Simulation summary

Crystal, Symmetry, Case, Functional, Remark, Result, experiment
RhNpRuO6, "P-31c, trigonal", -, r²SCAN, -, energy above hull 80 meV/atom; cohesive energy 5.57 eV/atom; density 8.69 g/cm³; formation energy with spin-orbit coupling -1.914 eV/atom, -
Ca3Pt7Al2, "R-3m, rhombohedral", -, r²SCAN, -, nearest neighbours (Pt–Al) 2.49 Å; nearest neighbours (Pt–Pt) 2.73 Å; nearest neighbours (Ca–Pt) 3.17 Å; nearest neighbours (Ca–Al) 3.19 Å, -
La2Rh4Ge3As, "P-4m2, tetragonal", -, r²SCAN, -, energy of formation -0.98 eV/atom, -
SiS2, "Pnnm, orthorhombic", -, LDA, -, calculated band gap 0.41 eV, -
pyrite-type CuS2(100) covered by bcc Na(100), -, -, r2SCAN+rVV10, -, work of separation 3.91 J/m²; shortest distance across 2.62 Å; contact potential -2.61 eV, -
KAgZnCl4, "P21/m, monoclinic", -, r2SCAN+rVV10 shifted to the HSE06 gap, -, onset of direct absorption at 1 per μm 5.14 eV; calculated onset above band gap 0.44 eV; onset of direct absorption at 10 per μm 6.16 eV; direct absorption at 589 nm 0.00 per μm; efficiency of an ideal solar cell 0.5 μm thick by direct absorption 0.0 %, -
Ta4FeCo, "I422, tetragonal", -, MACE-MPA-0 (machine-learned potential), -, energy of formation -0.19 eV/atom, -
β-MnB, -, +1% (100) biaxial strain, PBEsol, -, volume 8.2 Å³/atom, "unstrained MnB (Pnma): volume = 8.59 Å³/atom (300 K, diffraction)"
HgZnS2, "R3m, rhombohedral", -, strained cells' stresses (r2SCAN+rVV10), -, "longitudinal modulus, as AMSET was given it 97 GPa", -
Fm-3m LiBr(110) on Fddd Sc2Se3(001), -, -, r2SCAN+rVV10, -, work of separation 0.964 J/m²; shortest distance across 2.71 Å; interface dipole -0.0938 eV, -
Bi3MnSe6, "R3, rhombohedral", -, r2SCAN+rVV10, -, calculated band gap with spin-orbit coupling 0.00 eV, -
(110)-oriented Sc2FePt surface, "P4/mmm, tetragonal", slab thickness = 4.5 Å, HSE06, doubtful: it includes the strain energy of another functional's geometry, surface energy 1.94 J/m2, -
MgNi4Al6SiO16, I-42d, -, r²SCAN, -, volume 9.3 Å³/atom, -
pyrostilpnite Ag3SbS3, -, recoil-free γ-ray resonance absorption by antimony-121, r²SCAN, -, isomer shift against InSb (Sb) -4.25 mm/s; quadrupole coupling (Sb) 10.98 mm/s; field gradient Vzz (Sb) -25.0 ×10²¹ V/m²; field gradient's asymmetry (Sb) 0.27, -
BaSrNI, "R-3m, rhombohedral", 300 K, r2SCAN+rVV10, -, lattice thermal conductivity 2.2 W/(m K); isotopically pure lattice thermal conductivity 2.2 W/(m K); lattice thermal conductivity in 100 nm grains 1.8 W/(m K); lattice thermal diffusivity 1.6 mm²/s; isochoric heat capacity 1.37 MJ/(m³ K); heat capacity weighted anharmonic linewidth percent of frequency 4.8, -
NbN, "Fm-3m, cubic", "Nb 3d core level, reference: niobium, in space group 229", r²SCAN, -, binding energy from the Fermi level 204.28 eV; binding energy shift 1.98 eV; initial state part of the shift 2.31 eV; screening part of the shift -0.33 eV, -
Mg2GaAl9, "P4/mmm, tetragonal", -, r²SCAN, -, resistivity times mean free path along worst axis 8.89 ×10⁻¹⁶ Ω m², -
MgFe2Al10, Cmcm, -, r²SCAN, -, elastic constant (C11) 181 GPa; elastic constant (C12) 57.9 GPa; elastic constant (C13) 49.6 GPa; elastic constant (C22) 193 GPa; elastic constant (C23) 41.3 GPa; elastic constant (C33) 188 GPa, -
Rb2HgPdF6, Fm-3m, -, r²SCAN, -, "electrons per atom (filled shells, Rb 4p) 6.0; band centre from the valence band top (filled shells, Rb 4p) -9.97 eV; electrons per atom (filled shells, Hg 5d) 9.9; band centre from the valence band top (filled shells, Hg 5d) -5.60 eV; electrons per atom (filled shells, Pd 4d) 8.3; band centre from the valence band top (filled shells, Pd 4d) -2.23 eV", -
C14H11O4Rb, "C2/c, monoclinic", -, r2SCAN+rVV10, -, mean Bader basin volume (Rb) 26.2 Å³; mean Bader basin volume (H) 5.8 Å³; mean Bader basin volume (C) 10.4 Å³; mean Bader basin volume (O) 17.3 Å³, -
In(101) on TiO2-ended BaTiO3(001) (cubic perovskite structure), -, -, r2SCAN+rVV10, this method failed a lab check: a work of adhesion's change between two substrates, work of separation 0.87 J/m²; work of adhesion (at most twice the metal's surface energy) 0.87 J/m², -
Co2Pd2Pt, Immm, -, r²SCAN, -, interband ε2 (0.5 eV) 71; interband ε2 (0.75 eV) 55; interband ε2 (1 eV) 43; interband ε2 (1.25 eV) 42; interband ε2 (1.5 eV) 38; interband ε2 (2 eV) 23, -
FrHg3F7, C2/m, -, r2SCAN shifted to the HSE06 gap, -, refractive index at 589 nm (at 36° from a) 1.76; refractive index at 589 nm (at 19° from c) 1.79; refractive index at 589 nm (along b) 1.80, -
LuAlSi, "Cmcm, orthorhombic", -, r²SCAN, -, energy of formation -0.62 eV/atom, -
BaAg2Sn3, "P6/mmm, hexagonal", -, MS-PBEl, -, energy of formation -0.35 eV/atom, -
BaV2O6, "P21/c, monoclinic", -, HSE06, -, calculated band gap 3.62 eV, -
Sc3SiSe2, "Immm, orthorhombic", -, r²SCAN, "metallic, and in good metals electrons carry most of the heat", electronic thermal conductivity by Wiedemann Franz at 300 K 38 W/(m K); bulk over shear modulus 1.47; longitudinal sound speed 6.08 km/s; transverse sound speed 3.63 km/s; mean sound speed 4.02 km/s; Debye temperature 437 K; minimum lattice thermal conductivity 0.99 W/(m K), -
gamma-CuTi-type ZrAg, -, -, B3LYP, -, lattice constant a 3.522 Å; lattice constant c 6.731 Å, "a = 3.468, c = 6.603 Å (diffraction)"
SrLaAu2, "Amm2, orthorhombic", -, r²SCAN, -, unscreened plasma energy of free electrons 4.03 eV; least unscreened plasma energy over polarisations 2.94 eV; lowest plasmon 9.11 eV; plasmonic quality −ε1/ε2 at 633 nm 0.74; sunlight absorbed by an opaque piece 38 %; daylight through a 10 nm film 49 %, -
Y2RhSbO7, Imma, electrons, r2SCAN + SOC, -, highest power factor over relaxation time (300 K) 6.6 ×10¹⁰ W/(m K² s); highest power factor over relaxation time (600 K) 16 ×10¹⁰ W/(m K² s); highest power factor over relaxation time (900 K) 23 ×10¹⁰ W/(m K² s), -
Mn(CO3)2, "P21/c, monoclinic", -, r2SCAN+U, -, bulk over shear modulus 1.31; longitudinal sound speed 5.81 km/s; transverse sound speed 3.58 km/s; mean sound speed 3.94 km/s; Debye temperature 544 K; minimum lattice thermal conductivity 1.5 W/(m K), -
FeGe2, I4/mcm, +2% uniaxial strain along [100], r²SCAN, "doubtful: the average over energy may be far from the value at the Fermi level itself, and can even change the other way", density of states within about 0.2 eV of the Fermi level 0.387 states/eV per atom, -